Crystal	Space group	System	Theory	Remark	Result	experiment
IrInScO6	P-31c	-	r2SCAN meta-GGA	-	isochoric heat capacity (50 K) 24.3 J/(mol K); isochoric heat capacity (100 K) 64.8 J/(mol K); isochoric heat capacity (200 K) 131.4 J/(mol K); isochoric heat capacity (298 K) 169.2 J/(mol K); isochoric heat capacity (600 K) 207.0 J/(mol K); isochoric heat capacity (1000 K) 217.8 J/(mol K)	-
beta-elemental tin	I4_1/amd	-	PBEsol + spin-orbit coupling	-	superconducting gap 0.44 meV; gap spread 44 %; London penetration depth 29 nm; coherence length 360 nm; Sommerfeld coefficient with phonon enhancement 1.9 mJ/(K² mol of formula units); states of both spins at Fermi level 0.47 per eV per atom	Sommerfeld coefficient 1.78 mJ/(mol K²) (from the heat capacity)
Ag5IrSc6	Cmmm	-	r2SCAN meta-GGA	-	energy above hull 8 meV/atom; cohesive energy 4.22 eV/atom; states at Fermi level 0.68 per eV per atom; unenhanced Sommerfeld coefficient 19.2 mJ/(mol K²); density 7.17 g/cm³; formation energy with spin-orbit coupling -0.420 eV/atom	-
GdCoAl2	Cmmm	-	PBEsol+DMFT	-	electronic heat capacity coefficient γ 7.848 mJ/(mol K²)	-
In7Au4Ba3	C2/m	-	r2SCAN meta-GGA	-	energy above hull 47 meV/atom; cohesive energy 3.21 eV/atom; states at Fermi level 0.55 per eV per atom; unenhanced Sommerfeld coefficient 18.3 mJ/(mol K²); density 8.89 g/cm³; formation energy with spin-orbit coupling -0.605 eV/atom	-
RhLaAs	I4_1md	-	PBEsol+DMFT	-	electronic heat capacity coefficient γ 4.104 mJ/(mol K²)	-
Al3SrGe	I4mm	-	r2SCAN meta-GGA	-	energy above hull 74 meV/atom; cohesive energy 3.59 eV/atom; states at Fermi level 0.49 per eV per atom; unenhanced Sommerfeld coefficient 5.75 mJ/(mol K²); density 3.69 g/cm³	-
ordered Co3Al0.5Ga0.5	P4/mmm	ε_biax = +1.5% in the (110) plane	PBEsol+DMFT	-	electronic heat capacity coefficient γ 50.60 mJ/(mol K²)	-
dialuminum trisulfide (Al2S3)	R-3c	-	r2SCAN, harmonic, at constant volume	-	harmonic heat capacity at 298 K by r2SCAN 106.5 J/(mol K)	Al2S3 (P61): heat capacity 105.1 J/(mol K) (298.15 K, evaluated compilation)
Al3FeHf2	R-3m	-	r2SCAN meta-GGA	-	energy above hull 7 meV/atom; cohesive energy 5.15 eV/atom; states at Fermi level 0.65 per eV per atom; unenhanced Sommerfeld coefficient 9.18 mJ/(mol K²); density 8.30 g/cm³; formation energy with spin-orbit coupling -0.461 eV/atom	-
Cr4AlCoS8	F-43m	-	r2SCAN meta-GGA	-	isochoric heat capacity (50 K) 39 J/(mol K); isochoric heat capacity (100 K) 137 J/(mol K); isochoric heat capacity (200 K) 259 J/(mol K); isochoric heat capacity (298 K) 304 J/(mol K); isochoric heat capacity (600 K) 337 J/(mol K); isochoric heat capacity (1000 K) 344 J/(mol K)	-
zirconium digermanide (ZrGe2)	Cmcm	-	r2SCAN meta-GGA	-	vibrational entropy (50 K) 6.3 J/(mol K); vibrational entropy (100 K) 28.5 J/(mol K); vibrational entropy (200 K) 68.7 J/(mol K); vibrational entropy (298 K) 96.0 J/(mol K); vibrational entropy (600 K) 146.7 J/(mol K); vibrational entropy (1000 K) 184.5 J/(mol K)	-
Al3Te4	R-3m	-	r2SCAN+rVV10	-	energy above hull 94 meV/atom; cohesive energy 3.45 eV/atom; states at Fermi level 0.19 per eV per atom; unenhanced Sommerfeld coefficient 3.15 mJ/(mol K²); density 5.21 g/cm³; formation energy with spin-orbit coupling -0.402 eV/atom	-
K3Pu3SnSe8	R-3m	-	r2SCAN+rVV10	-	energy above hull 31 meV/atom; cohesive energy 4.13 eV/atom; states at Fermi level 0.52 per eV per atom; unenhanced Sommerfeld coefficient 18.4 mJ/(mol K²); density 5.69 g/cm³; formation energy with spin-orbit coupling -1.520 eV/atom	-
Sr2Zn2Al	C2/m	-	r2SCAN meta-GGA	-	energy above hull 17 meV/atom; cohesive energy 2.27 eV/atom; states at Fermi level 0.56 per eV per atom; unenhanced Sommerfeld coefficient 6.55 mJ/(mol K²); density 4.08 g/cm³	-
La4SiPSe2	P2/m	-	r2SCAN+rVV10	-	energy above hull 11 meV/atom; cohesive energy 5.68 eV/atom; states at Fermi level 0.27 per eV per atom; unenhanced Sommerfeld coefficient 5.20 mJ/(mol K²); density 5.58 g/cm³	-
Sn3BaS6	P2_1/m	-	r2SCAN+rVV10	-	vibrational entropy (50 K) 45 J/(mol K); vibrational entropy (100 K) 123 J/(mol K); vibrational entropy (200 K) 252 J/(mol K); vibrational entropy (298 K) 342 J/(mol K); vibrational entropy (600 K) 510 J/(mol K); vibrational entropy (1000 K) 636 J/(mol K)	-
PdSr6P	C2/m	-	r2SCAN+rVV10	-	energy above hull 76 meV/atom; cohesive energy 2.96 eV/atom; states at Fermi level 0.60 per eV per atom; unenhanced Sommerfeld coefficient 11.28 mJ/(mol K²); density 3.15 g/cm³	-
HfPd7As2	I4/mmm	-	r2SCAN meta-GGA	-	energy above hull 11 meV/atom; cohesive energy 4.66 eV/atom; states at Fermi level 0.46 per eV per atom; unenhanced Sommerfeld coefficient 10.9 mJ/(mol K²); density 10.86 g/cm³; formation energy with spin-orbit coupling -0.577 eV/atom	-
InPd7	I4/mmm	+1% [100] uniaxial strain	PBEsol+DMFT	-	electronic heat capacity coefficient γ 21.992 mJ/(mol K²)	-
BiTlRb2	P2_1/m	-	r2SCAN+rVV10	-	vibrational entropy (50 K) 68.8 J/(mol K); vibrational entropy (100 K) 128.8 J/(mol K); vibrational entropy (200 K) 195.2 J/(mol K); vibrational entropy (298 K) 234.8 J/(mol K); vibrational entropy (600 K) 304.4 J/(mol K); vibrational entropy (1000 K) 355.2 J/(mol K)	-
AlTiMg2	F222	-	PBEsol+DMFT	-	electronic heat capacity coefficient γ 17.144 mJ/(mol K²)	-
VTi5C6	C2/m	-	r2SCAN meta-GGA	-	vibrational entropy (50 K) 2 J/(mol K); vibrational entropy (100 K) 19 J/(mol K); vibrational entropy (200 K) 83 J/(mol K); vibrational entropy (298 K) 154 J/(mol K); vibrational entropy (600 K) 322 J/(mol K); vibrational entropy (1000 K) 466 J/(mol K)	-
Cd3Cu2P10	R3m	-	r2SCAN, harmonic, at constant volume	-	harmonic heat capacity at 298 K by r2SCAN 322 J/(mol K)	-
Hf4BC2	Cmcm	-	r2SCAN meta-GGA	-	energy above hull 85 meV/atom; cohesive energy 7.50 eV/atom; states at Fermi level 0.42 per eV per atom; unenhanced Sommerfeld coefficient 6.86 mJ/(mol K²); density 12.45 g/cm³; formation energy with spin-orbit coupling -0.810 eV/atom	-
V2PtS6	C2/m	-	PBEsol+DMFT	-	electronic heat capacity coefficient γ 5.067 mJ/(mol K²)	-
InPd3	Pm-3m	-	PET-OMAD-S (machine-learned potential)	-	lowest optical phonon at the zone centre (negative if imaginary) 120.5 cm⁻¹; mean linear thermal expansion coefficient at 300 K 14.40 10⁻⁶/K; mean Grüneisen parameter at 300 K 2.646; heat capacity at constant pressure at 300 K 99.68 J/(mol K); entropy at 298.15 K 154.84 J/(mol K)	-
ZnNiF4	Cmmm	-	r2SCAN+U	-	vibrational entropy (50 K) 7.8 J/(mol K); vibrational entropy (100 K) 33.6 J/(mol K); vibrational entropy (200 K) 91.8 J/(mol K); vibrational entropy (298 K) 139.2 J/(mol K); vibrational entropy (600 K) 234.6 J/(mol K); vibrational entropy (1000 K) 309.0 J/(mol K)	-
tantalum nickel sulfide (Ta2NiS5)	Cmcm	-	r2SCAN+rVV10	-	energy above hull 1 meV/atom; cohesive energy 5.69 eV/atom; states at Fermi level 0.10 per eV per atom; unenhanced Sommerfeld coefficient 1.92 mJ/(mol K²); density 6.12 g/cm³; formation energy with spin-orbit coupling -1.061 eV/atom	-
Zn4Co3	R-3m	lattice fixed to that of Ir3Zn4	PBEsol+DMFT	doubtful: a control may not isolate what it is meant to, or may not be quite as described	electronic heat capacity coefficient γ 51.898 mJ/(mol K²)	-
AlNi6Sb	P4/mmm	-	r2SCAN meta-GGA	-	energy above hull 9 meV/atom; cohesive energy 4.52 eV/atom; states at Fermi level 0.62 per eV per atom; unenhanced Sommerfeld coefficient 11.68 mJ/(mol K²); density 8.85 g/cm³; formation energy with spin-orbit coupling -0.265 eV/atom	-
Cu2CdSnTe2Se2	Fmm2	-	r2SCAN+rVV10	-	energy above hull 32 meV/atom; cohesive energy 3.26 eV/atom; states at Fermi level 0.013 per eV per atom; unenhanced Sommerfeld coefficient 0.24 mJ/(mol K²); density 5.95 g/cm³; formation energy with spin-orbit coupling -0.317 eV/atom	-